orthorhombic Y2InSn (space group Amm2) by r2SCAN (remark: metallic, and in good metals electrons carry most of the heat) → electronic contribution to the thermal conductivity at room temperature (Wiedemann–Franz law) 20 W/(m·K), bulk/shear modulus ratio 1.67, longitudinal elastic wave velocity (v_l) 4.42 km/s, sound velocity v_T (shear mode) 2.55 km/s, average sound velocity 2.83 km/s, Θ_D 278 K, minimum lattice thermal conductivity 0.58 W/(m·K)
tetragonal CoGa4Al (space group I4/mcm) by r2SCAN (remark: metallic, and in good metals electrons carry most of the heat) → electronic contribution to the thermal conductivity at room temperature (Wiedemann–Franz law) 8.2 W/(m·K), bulk/shear modulus ratio 2.38, longitudinal elastic wave velocity (v_l) 4.90 km/s, sound velocity v_T (shear mode) 2.54 km/s, average sound velocity 2.85 km/s, Θ_D 341 K, minimum lattice thermal conductivity 0.90 W/(m·K)
tetragonal ZrPt5As (space group P4/mmm) by r2SCAN (remark: metallic, and in good metals electrons carry most of the heat) → electronic contribution to the thermal conductivity at room temperature (Wiedemann–Franz law) 13 W/(m·K), bulk/shear modulus ratio 3.87, longitudinal elastic wave velocity (v_l) 4.09 km/s, sound velocity v_T (shear mode) 1.80 km/s, average sound velocity 2.03 km/s, Θ_D 236 K, minimum lattice thermal conductivity 0.66 W/(m·K)
cubic Sc2ZnGa (space group Fm-3m) by r2SCAN (remark: metallic, and in good metals electrons carry most of the heat) → electronic contribution to the thermal conductivity at room temperature (Wiedemann–Franz law) 32 W/(m·K), bulk/shear modulus ratio 1.61, longitudinal elastic wave velocity (v_l) 5.53 km/s, sound velocity v_T (shear mode) 3.22 km/s, average sound velocity 3.57 km/s, Θ_D 402 K, minimum lattice thermal conductivity 0.95 W/(m·K)
orthorhombic MnCoSi (space group Pnma), at 300 K by r2SCAN (remark: metallic, and in good metals electrons carry most of the heat; the lattice part leaves out scattering by electrons, so may be too high) → electronic contribution to the thermal conductivity (WF law, PBEsol, 300 K) 13 W/(m·K), lattice contribution to the thermal conductivity parallel to a 11 W/(m·K), lattice thermal conductivity κ_l in the b direction 14 W/(m·K), κ_ph ∥ c 15 W/(m·K)
Mo (space group Im-3m) by r2SCAN (remark: metallic, and in good metals electrons carry most of the heat) → electronic contribution to the thermal conductivity at room temperature (Wiedemann–Franz law) 130 W/(m·K), bulk/shear modulus ratio 2.16, longitudinal elastic wave velocity (v_l) 6.60 km/s, sound velocity v_T (shear mode) 3.53 km/s, average sound velocity 3.94 km/s, Θ_D 469 K, minimum lattice thermal conductivity 1.2 W/(m·K); vs experiment: longitudinal speed of sound = 6.25 km/s (polycrystal, 295 K), transverse speed of sound = 3497 m/s, or 3.497 km/s (bcc, polycrystal), Debye temperature = 450 K (compiled low-temperature limit)
A15 V3Sb (space group Pm-3n) by r2SCAN (remark: metallic, and in good metals electrons carry most of the heat) → electronic contribution to the thermal conductivity at room temperature (Wiedemann–Franz law) 5.9 W/(m·K), bulk/shear modulus ratio 2.17, longitudinal elastic wave velocity (v_l) 6.26 km/s, sound velocity v_T (shear mode) 3.34 km/s, average sound velocity 3.73 km/s, Θ_D 453 K, minimum lattice thermal conductivity 1.2 W/(m·K)
monoclinic Cu5Sn (space group C2) by r2SCAN (remark: metallic, and in good metals electrons carry most of the heat) → electronic contribution to the thermal conductivity (WF law, PBEsol, 300 K) 100 W/(m·K), bulk/shear modulus ratio 4.00, longitudinal elastic wave velocity (v_l) 4.47 km/s, sound velocity v_T (shear mode) 1.94 km/s, average sound velocity 2.19 km/s, Θ_D 276 K, minimum lattice thermal conductivity 0.83 W/(m·K)